crystal, symmetry, system, theory, result, experiment
cesium nickel antimonide (CsNi₂Sb₂), C2/m, -, "phonons alone in r2SCAN, at 300 K", mean free path of electrons at 300 K in r2SCAN 5.7 nm, -
fluorite-type lanthanum dihydride, Fm3̄m, "(001) biaxial strain, ε = +1%", DFT-r2SCAN, resistivity at 300 K 22.2 μΩ cm, unstrained LaH2 (Fm-3m): resistivity 30 μΩ cm (295 K)
Cu, Fm-3m, -, DFT-r2SCAN, resistivity at 300 K 1.7 μΩ cm, resistivity 1.75 μΩ cm (cold-worked)
CuGeInSe₄, I4̄, -, DFT-r2SCAN, mean mass of the heavier carrier 0.88 mₑ, -